DFT results

crystal; space group; system; lab value; functional; calculated energy gap [eV]
CdCu2GeSeTe3; Cm; +1.5% biaxial strain in the (001) plane; -; HSE03+SOC; 0.33
C6H4Cl3CsN2O3; P21/m; -; -; r2SCAN+rVV10; 3.67
ZnMgO2; P4/nmm; -; ZnMgO2 (alloy, P63mc): band gap 4.5 eV (film); DFT-r2SCAN; 2.72
SrSnO3; R-3; -; SrSnO3 (perovskite, Pnma): optical gap 4.06 eV; DFT-r2SCAN; 3.53
W2NiCoP4; P-3m1; +4.5% shear strain between [0001] and [1-100]; -; DFT-PBEsol; 0.00
FeAgTl2F6; R-3; -; -; DFT-HSE06; 3.60
AlAuTa2 (110) surface; P4mm; 6.0 Å film; -; DFT-HSE06; 0.00
diphosphorus trisulfide (P2S3); P21/c; -; -; HSE06+D3; 3.01
Sc2S2.25Se0.75; Fddd; random mixed crystal; -; DFT-HSE06; 1.79
KAmS2; R-3m; -; -; DFT-HSE06; 1.40
PoBiBr; P3m1; -; -; HSE06+D3; 1.24
W3V; Cmcm; on the lattice of Nb3V; -; HISS; 0.00